First-principles data

BEEF-vdW run on cubic K2NaZnF6 (Fm-3m, no. 225), (110) facet, 5.9 Å thick film finished: calculated band gap Eg = 0.00 eV
PBEsol run on AcOCl (P4/nmm), (100) surface, 6.3 Å film finished: surface ionization energy = 4.90 eV
r2SCAN+U run on triclinic Mn3Fe2Cr(PO4)6 (P1, no. 1) finished: heat of formation = -2.24 eV/atom
r2SCAN run on orthorhombic Ti2PdPt (Cmmm, no. 65) finished: DOS at the Fermi level = 0.70 per eV per atom
r2SCAN+rVV10 run on monoclinic C3H9NOSi (P2_1/c, no. 14) finished: Vzz at the O nucleus = 19.5 ×10²¹ V/m², quadrupole asymmetry parameter for oxygen = 0.31, O quadrupolar coupling constant CQ (absolute value) = 12.1 MHz, O NQR frequency ν_NQR (highest line) = 3.56 MHz
r2SCAN run on tetragonal Ti2V2Ru (I4/mmm, no. 139) finished: shear modulus G = 81.0 GPa, modulus of elasticity in tension = 205 GPa, negative ratio of transverse to axial strain = 0.27, ρ = 6.70 g/cc, bulk modulus under hydrostatic loading = 147 GPa, elastic anisotropy (universal index) = 0.09
r2SCAN run on BaTeBr (Immm) finished: calculated band gap Eg = 0.65 eV
HSE06 run on trigonal In2Hf3N4 (P-3m1, no. 164) finished: heat of formation = -0.54 eV/atom
r2SCAN run on hexagonal MoMnSi (P-62m, no. 189) finished: 11 component of the elastic stiffness tensor in Voigt notation = 326 GPa, 12 component of the elastic stiffness tensor in Voigt notation = 100 GPa, 13 component of the elastic stiffness tensor in Voigt notation = 136 GPa, 33 component of the elastic stiffness tensor in Voigt notation = 269 GPa, 44 component of the elastic stiffness tensor in Voigt notation = 141 GPa
r2SCAN+U+rVV10 run on triclinic Ag2PbCuBr6 (P1, no. 1) finished: plasma frequency = 0.91 eV, rms band velocity at the Fermi level = 1.67 ×10⁵ m/s, ρλ = 108 ×10⁻¹⁶ Ω m², minimum unscreened plasma frequency = 0.47 eV, max. plasma freq. = 1.11 eV, ρλ along the most favorable axis = 74.3 ×10⁻¹⁶ Ω m²
r2SCAN+rVV10 with HSE06 band edges run on R-3m RbYS2(0001) on P-3m1 MgI2(0001) finished: valence band discontinuity ΔEv (positive if higher in the film) = 3.73 eV, conduction band discontinuity ΔEc (positive if higher in the film) = 2.81 eV
r2SCAN with HSE06 band edges run on baddeleyite-type TiO2 (P21/c), F on O's site, site 4e at 0.44 0.18 0.65 (remark: further charges may be stable) finished: emission FWHM at 300 K for hole capture in charge state 0 = 0.46 eV
r2SCAN run on LaZn/6H-SiC(0001) stack finished: interface energy = 1.44 J m⁻²
r2SCAN run on ErBi2O4I (P4/mmm) finished: highest phonon frequency ω_max = 574 cm^-1, average phonon frequency ⟨ω⟩ = 246 cm^-1, TD derived from the average phonon frequency = 472 K, maximum phonon gap width Δω_max = 0 cm^-1, zero-point energy correction = 45.8 meV atom⁻¹, specific heat cv at 298 K = 0.221 J/(g K)
r2SCAN run on crystalline Hf3WN4 on top of a-HfO2, interfacial oxygen 2 nm⁻² (remark: a learned potential made the glass; this method failed its lab check) finished: EWF = 3.781 eV
r2SCAN+rVV10 run on film of orthorhombic NiSi(011) on trigonal ZrSe2(0001) finished: smallest cross-interface atomic separation = 2.39 Å, interfacial dipole energy = -0.49 eV
r2SCAN run on anti-Ruddlesden–Popper Ca4As2O (I4/mmm), (001) surface, ending in Ca over As finished: outward relaxation of surface Ca atoms relative to the slab center = -0.09 Å
PBEsol+DMFT at 600 K run on monoclinic IrVO5 (C2/c, no. 15) finished: magnetic-ion share of the DMFT DOS at the gap edge where that share is smaller (0 if gapless or if a wide band sets the gap) = 0.00 %
vdW-DF2 run on orthorhombic BaV2O6·H2O (P2_12_12_1, no. 19) finished: single-crystal elastic constant C33 = 35.3 GPa, single-crystal elastic constant C44 = 13.1 GPa, single-crystal elastic constant C66 = 24.8 GPa
r2SCAN+rVV10 and r2SCAN run on tetragonal AgAlSiTe4 (I-4, no. 82) finished: maximum longitudinal piezoelectric modulus e = 0.07 C m⁻², maximum longitudinal piezoelectric strain coefficient = 1.4 pC/N, maximum piezoelectric strain constant in shear = 2.8 pC/N, absolute value of the hydrostatic piezoelectric charge coefficient = 0.0 pC/N, highest longitudinal piezoelectric coefficient g = 15.3 mV m/N, maximum piezoelectric coupling k² for the thickness mode = 0.1 %
HSE06 run on monoclinic SrCu2F6 (C2/m, no. 12) finished: calculated smallest direct band-gap energy Eg,dir = 4.90 eV
r2SCAN with HSE06 band edges run on orthorhombic Al4SnO7 (Pmn2_1, no. 31), F_O center, 4b site (0.15, 0.2, 0.66), under growth conditions most favorable to the defect finished: defect formation energy with EF halfway between the VBM and CBM = 0.65 eV
r2SCAN run on orthorhombic Ca3CrN4 (Pmn2_1, no. 31) finished: convex hull distance ΔE_hull = 110 meV atom⁻¹, cohesive energy (E_coh) = 4.68 eV/atom, ρ = 3.06 g/cc
r2SCAN run on tetragonal Mn2FeZnN (P4/mmm, no. 123) finished: plasma frequency = 1.74 eV, rms band velocity at the Fermi level = 2.60 ×10⁵ m/s, ρλ = 45.8 ×10⁻¹⁶ Ω m², minimum unscreened plasma frequency = 1.67 eV, max. plasma freq. = 1.86 eV, ρλ along the most favorable axis = 38.2 ×10⁻¹⁶ Ω m²
HSE06 run on rhombohedral Y2SnI2 (R-3m, no. 166) finished: calculated band gap Eg = 0.31 eV
r2SCAN run on zinc-blende SrO (F-43m) (remark: without LO-TO splitting) finished: ω_max(Γ) = 325 cm^-1 [expt.: SrO (Fm-3m): highest zone-centre phonon = 227 cm⁻¹ (infrared dielectric response)]
r2SCAN run on tetragonal Ba6MgGa (I4/mmm, no. 139) finished: avg. Bader charge (Ba) = 0.50 e, avg. Bader charge (Mg) = -1.08 e, avg. Bader charge (Ga) = -1.79 e
r2SCAN run on monoclinic CoRh2Ir8 (C2/m, no. 12) (remark: metallic, and in good metals electrons carry most of the heat) finished: Pugh ratio (K/G) = 1.66, longitudinal wave speed cL = 5.59 km s⁻¹, transverse elastic wave velocity vt = 3.23 km s⁻¹, average acoustic velocity = 3.59 km s⁻¹, T_Debye = 445 K, minimum lattice thermal conductivity = 1.2 W/m·K
r2SCAN run on monoclinic La3Pd4Zn4 (C2/m, no. 12) finished: V/N = 21.3 A^3/atom
r2SCAN run on orthorhombic PdTeSe (Pmn2_1, no. 31) finished: bulk modulus K = 76 GPa
r2SCAN run on monoclinic MgBe2Se3 (Cc, no. 9) finished: powder SHG coefficient = 3.00 pm/V, maximum SHG coefficient d for parallel pump and harmonic polarizations = 4.39 pm/V, Miller's ratio = 0.042 pm/V
PET-MAD-S 1.6 (machine-learned potential) run on orthorhombic KLi2F3 (Immm, no. 71), (010)-plane biaxial strain: +1.6% finished: V/N = 11.6 A^3/atom